Ni4H (Pm-3m) by r2SCAN => formation energy from the elements 0.0 eV per atom
HfPtS2Se2 (C2/m), using the TiPtS2Se2 cell parameters by PBE+D3(BJ) => computed electronic band gap 0.0 eV
Lu3CuZn2In3H (P-6), no spin by r2SCAN => mass density 9.57 g/cm3, crystal binding energy relative to isolated atoms 3.41 eV per atom, total density of states (TDOS) at EF 0.218 per eV per atom
rock-salt LiCl (Fm-3m) by PBE+D3(BJ) => atomic volume 16 Å³ per atom [experiment: volume 17.00 Å³/atom (diffraction)]